TiCoSi (P-62m), +2.4% uniaxial strain along [11-20], other dimensions held by PET-MAD-S 1.6 (machine-learned potential) (remark: without LO-TO splitting) → highest zone-center phonon frequency 427 cm-1
NaAg2GaF6 (P21/c) by DFT (r2SCAN) (remark: without LO-TO splitting) → highest zone-center phonon frequency 534 cm-1
4H-GeC, -1.5% uniaxial strain along [0001] by r²SCAN+D3(BJ)-ATM (remark: without LO-TO splitting) → highest zone-center phonon frequency 814 cm-1
Zn4B6O12Te (I-43m) by DFT (r2SCAN) (remark: without LO-TO splitting) → highest zone-center phonon frequency 1068 cm-1
CaCdAsCl (R-3m), on the lattice of CaZnAsCl by r²SCAN+D3(BJ) (remark: without LO-TO splitting) → highest zone-center phonon frequency 283 cm-1
smirnite (Bi2O2(TeO3)) by r²SCAN+rVV10 (remark: without LO-TO splitting) → highest zone-center phonon frequency 766 cm-1; vs expt.: Bi2O2(TeO3) (Aem2): highest zone-centre phonon 762 cm⁻¹ (nanostructure, 20 nm, Raman)
Na2CdSiSe2Te2 (C2), on the lattice of Ag2CdSiSe2Te2 by DFT-PBEsol (remark: without LO-TO splitting) → highest zone-center phonon frequency 435 cm-1
ScGaF6 (R-3) by DFT-PBEsol (remark: without LO-TO splitting) → highest zone-center phonon frequency 648 cm-1
Li2W2O7 (C2) by r²SCANh (remark: without LO-TO splitting) → highest zone-center phonon frequency 927 cm-1; vs expt.: Li2W2O7 (P-1): highest zone-centre phonon 966 cm⁻¹ (powder, Raman spectroscopy)
Ti2RuAl3 (P63/mmc) by DFT-PBEsol (remark: without LO-TO splitting) → highest zone-center phonon frequency 552 cm-1
η-Ta2N3 (Pnma) by DFT (r2SCAN) (remark: has imaginary modes; without LO-TO splitting) → highest zone-center phonon frequency 793 cm-1
MgIn2Te2Se2 (C2) by r²SCAN+rVV10 (remark: without LO-TO splitting) → highest zone-center phonon frequency 269 cm-1